Computed values

Q: What does a hybrid's calculation of manganese's light (HSE06 ΔSCF on r²SCAN+U's structure, scaled to measurement) give for Cd4ZnS5 (R3m)?
A: The Mn²⁺ photoluminescence (PL) energy is 2.154 eV.